First-principles data

When Ga3Pt4YSr2 [P-4m2, #115] is calculated with r2SCAN, the interband contribution to ε2 at 3 eV is 8.3 and the interband contribution to ε2 at 5 eV is 6.5. We ran PET-OMat-S+D3(BJ) (machine-learned potential) on CdAgLaSb2 [P3m1, #156] (at a pressure of 4 GPa) and found that its lowest optical-branch frequency at the BZ center (negative for an imaginary mode) is 50.07 cm⁻¹. As measured, unstrained GeO2 (P42/mnm) has an electronic permittivity of 4.1 (in the basal plane). As measured, unstrained GeO2 (amorphous) has a refractive index of 1.6 (glass). When alpha-cristobalite GeO2 ((110) plane strained biaxially by +3%) is calculated with r2SCAN, the lowest optical-branch frequency at the BZ center (negative for an imaginary mode) is 68.67 cm⁻¹, the average electronic part of the relative permittivity is 2.713 and the polarization-averaged long-wavelength refractive index is 1.647. We ran r2SCAN on Sn-119 Moessbauer spectrometry of SnNa3RbO4 [I4_1/a, #88] and found that its Sn Mössbauer isomer shift with respect to CaSnO3 or SnO2 is 0.62 mm/s, its Mössbauer quadrupole splitting of tin is -0.35 mm/s, its electric field gradient (EFG) Vzz at tin nuclei is 3.92 ×10²¹ V/m² and its EFG asymmetry parameter η at the Sn site is 0.67. When Ni4TiZr2As4 [Pm, #6] is calculated with r2SCAN, the ρ × λ (worst axis) is 116 ×10⁻¹⁶ Ω m². We ran PBEsol on Fe2RuSr3O9 [P-3m1, #164] and found that its magnetic moment per atom is 0.65 Bohr magnetons per atom. When Ag2RbSbCl6 [R3, #146] is calculated with r²SCAN+rVV10, the theoretical minimum vertical band gap in the presence of SOC is 2.84 eV. When InAgScLa [F-43m, #216] is calculated with r2SCAN, the interband contribution to ε2 at 0.5 eV is 34, the interband contribution to ε2 at 0.75 eV is 55, the interband contribution to ε2 at 1 eV is 29, the interband contribution to ε2 at 1.25 eV is 26, the interband contribution to ε2 at 1.5 eV is 20 and the interband contribution to ε2 at 2 eV is 11. We ran r2SCAN on Zn2Mg9Ba [I4_1/amd, #141] (remark: metallic, and in good metals electrons carry most of the heat) and found that its B/G is 1.20, its longitudinal sound velocity vL is 5.31 km/s, its shear-wave speed cs is 3.34 km/s, its average sound velocity is 3.68 km/s, its TD is 382 K and its κ_min is 0.81 W m-1 K-1. We ran PBEsol+U on Zn2SeO [P-4m2, #115] and found that its me* is 0.13 m_0. When Co2MnAl4 [I4mm] is calculated with r2SCAN (remark: not the ground state; doubtful), the K0 is 150 GPa. When GaCuRbF6 [C2, #5] is calculated with r²SCAN+U, the energy above the convex hull is 34 meV per atom and the ρ_calc is 3.80 g/cc.